{"formula": "NaPaS3", "sg": "R-3", "xc": "r2SCAN+rVV10", "electron density of states mass [m_e]": 11, "effective density of conduction states at 300 K [per cm³]": 8.9e+20, "distance to the next conduction band [eV]": 0.02, "hole mass [m_e]": 4.4, "hole density of states mass [m_e]": 12, "effective density of valence states at 300 K [per cm³]": 1.1e+21}
{"formula": "F-43m ZnSe(100) on Pnma Sr2Si(001)", "xc": "r2SCAN+rVV10 with HSE06 band edges", "valence offset (film less substrate) [eV]": -1.50, "conduction offset (film less substrate) [eV]": 0.04}
{"formula": "Ba2Bi2S5", "sg": "C2/m", "case": "temperature: 300 K", "xc": "r2SCAN+rVV10", "lattice thermal conductivity within one 100 nm grain (a) [W/(m K)]": 0.92, "lattice thermal conductivity within one 100 nm grain (b) [W/(m K)]": 1.1, "lattice thermal conductivity within one 100 nm grain (c) [W/(m K)]": 0.97}
{"formula": "Hf3Si2 on GaP(001)", "xc": "r2SCAN", "interface energy [J/m²]": 0.413}
{"formula": "MgAl2O4", "sg": "R3m", "expt.": "MgAl2O4 (Fd-3m): thermal conductivity = 15 W/(m K) (ceramic), thermal conductivity = 19 W/(m K) (295 K); MgAl2O4 (spinel, Fd-3m): thermal conductivity = 15.1 W/(m K) (ceramic)", "xc": "r2SCAN", "lowest optical phonon at the zone centre (negative if imaginary) [cm⁻¹]": 231.1, "mean lattice thermal conductivity at 300 K [W/(m K)]": 27.10, "lattice thermal conductivity across the c axis at 300 K [W/(m K)]": 26.93, "lattice thermal conductivity along the c axis at 300 K [W/(m K)]": 27.44, "mean lattice thermal conductivity at 300 K with a single isotope of each element [W/(m K)]": 27.34}
{"formula": "ScV3O9", "sg": "C2/c", "xc": "r2SCAN", "nearest neighbours (V–O) [Å]": 1.65, "nearest neighbours (Sc–O) [Å]": 2.09}
{"formula": "Sc4Rh2PdAu", "sg": "R-3m", "xc": "r2SCAN", "interband ε2 (3 eV)": 6.8, "interband ε2 (5 eV)": 12}
{"formula": "KRh6Ga4Te2", "sg": "P4/mmm", "xc": "r2SCAN+rVV10", "mean surface energy of the equilibrium shape [J/m²]": 0.73, "share of the equilibrium shape on its main form of face [%]": 59, "flatness of the equilibrium shape": 3.4, "elongation of the equilibrium shape": 1, "sphericity of the equilibrium shape": 0.73, "formation energy of a 5 nm particle [eV per atom]": -0.534}